Computed values

3R-NbSe2 (No. 160), +0.5% (0001) biaxial strain by r2SCAN+D3(BJ) → volume per atom 22.2 Å³/atom [expt.: unstrained NbSe2 (R3m): volume 21.62 Å³/atom (diffraction)]
Sn4IrRh3Ca2 (No. 115) by r2SCAN meta-GGA → volume per atom 21.3 Å³/atom
Rh5Ir2Pt (I4/mmm) by r2SCAN meta-GGA → volume per atom 14.0 Å³/atom
Y3GeTe2 (C2/m) by HSE06 hybrid DFT → volume per atom 28.0 Å³/atom